DFT results

Hf3Si2 (P4/mbm) by r2SCAN => volume at 300 K 18.07 Å³/atom, density at 300 K 10.87 g/cm³, static bulk modulus 149 GPa, bulk modulus at 0 K 147 GPa, bulk modulus at 300 K 145 GPa, heat capacity at constant pressure at 300 K 116.5 J/(mol K); vs experimental value: density = 10.92 g/cm³ (U3Si2 type)
ζ-Fe2N-type ditungsten carbide (W2C) by r2SCAN => volume at 300 K 12.53 Å³/atom, density at 300 K 16.78 g/cm³, static bulk modulus 351 GPa, bulk modulus at 0 K 346 GPa, bulk modulus at 300 K 343 GPa, heat capacity at constant pressure at 300 K 60.9 J/(mol K); vs experimental value: W2C (hexagonal): density = 17.3 g/cm³ (theoretical (fully dense), approximate)
dihafnium sulfide (Hf2S) (P63/mmc) by r2SCAN => volume at 300 K 19.51 Å³/atom, density at 300 K 11.04 g/cm³, static bulk modulus 138 GPa, bulk modulus at 0 K 137 GPa, bulk modulus at 300 K 135 GPa, heat capacity at constant pressure at 300 K 71.1 J/(mol K); vs experimental value: density = 11 g/cm³ (x-ray)
chalcopyrite silver aluminum sulfide (AgAlS2) by r2SCAN => volume at 300 K 21.42 Å³/atom, density at 300 K 3.86 g/cm³, static bulk modulus 70 GPa, bulk modulus at 0 K 69 GPa, bulk modulus at 300 K 68 GPa, heat capacity at constant pressure at 300 K 88.0 J/(mol K); vs experimental value: volume = 20.80 Å³/atom (diffraction), density = 3.94 g/cm³ (chalcopyrite)
beryllium diphosphide (BeP2) (C2/c) by r2SCAN => volume at 300 K 15.95 Å³/atom, density at 300 K 2.46 g/cm³, static bulk modulus 95 GPa, bulk modulus at 0 K 92 GPa, bulk modulus at 300 K 91 GPa, heat capacity at constant pressure at 300 K 54.9 J/(mol K); vs experimental value: BeP2 (phase not stated): density = 2.49 g/cm³